DFT results

Within DFT (PBEsol), tetragonal ScFe4Al8 [No. 139] is found to have a plasma energy (carriers by spin, majority) of 2.6 eV, a states at Fermi level (carriers by spin, majority) of 0.20 per eV per atom, an electron phonon coupling lambda (carriers by spin, majority) of 0.21, a transport electron phonon coupling (carriers by spin, majority) of 0.22, a plasma energy (carriers by spin, minority) of 2.2 eV and a states at Fermi level (carriers by spin, minority) of 0.32 per eV per atom. Within DFT (r2SCAN), the (0001) facet of hexagonal Zr5Pb3Se [No. 193] (outermost layer half a plane of Zr2Se, subsurface Zr3Pb3) is found to have a tensile surface stress averaged over directions of 1.1 N/m. monoclinic C3H10NO3P [No. 4] was studied in r²SCAN+rVV10, where its mean Bader charge (C) equals -0.10 e, its mean Bader charge (H) equals 0.24 e, its mean Bader charge (P) equals 3.66 e, its mean Bader charge (O) equals -1.52 e and its mean Bader charge (N) equals -1.18 e. orthorhombic SiO2 (silicon dioxide) [No. 46] was studied in DFT (r2SCAN), where its calculated least direct gap equals 6.70 eV. Experimentally, SiO2 (P42/mnm) has an optical gap of 8.75 eV (single crystal, 290 K, optical absorption threshold). Within PET-MAD-S 1.6 (machine-learned potential), monoclinic Mg4CdZnSe6 [No. 10] is found to have a shear modulus (Hill average) of 35.40 GPa, a Young's modulus (Hill average) of 90.34 GPa, a Poisson's ratio (Hill average) of 0.276, a longitudinal speed of sound in a polycrystal of 4.779 km/s, a transverse speed of sound in a polycrystal of 2.659 km/s and an elastic Debye temperature of 321.1 K. Within optB88-vdW, monoclinic Ag2HgSnSSe3 [No. 8] (remark: doubtful: so small a gap may close between the k-points) is found to have a calculated band gap of 0.05 eV. Within DFT (r2SCAN), hexagonal VCoGa [No. 194] is found to have an electrons per atom (filled shells, Ga 4p) of 2.6 and a band centre from the Fermi level (filled shells, Ga 4p) of -3.69 eV. Within DFT (r2SCAN), monoclinic YZrF7 [No. 4] is found to have an electron density of states mass of 4.6 m_e, an effective density of conduction states at 300 K of 2.5e+20 per cm³, a distance to the next conduction band of 0.01 eV, a hole mass of 20 m_e, a hole density of states mass of 16 m_e and an effective density of valence states at 300 K of 1.7e+21 per cm³. Within DFT (LDA), NiCuAs2 [P-3m1] is found to have a lowest optical phonon at the zone centre (negative if imaginary) of 112.1 cm⁻¹. Heusler Fe2TiSi was studied in hybrid DFT (HSE06), where its calculated band gap equals 1.93 eV. Experiment gives Fe2TiSi (full Heusler L2_1, Fm-3m) a band gap of 0.4 eV (film, 300 K, optical absorption). Nd_K in orthorhombic KNb3O8 (potassium triniobate) [No. 63] (optimal growth conditions for forming the defect) was studied in r²SCAN with HSE06 band edges (remark: further charges may be stable), where its formation energy with Fermi level at valence band top (charge +2) equals -6.50 eV. orthorhombic Cd5Sn3Ge2N10 [No. 33] was studied in the study of doping limits (r²SCAN, against HSE06's band edges), where its p-type doping limit above the valence-band top equals 1.50 eV.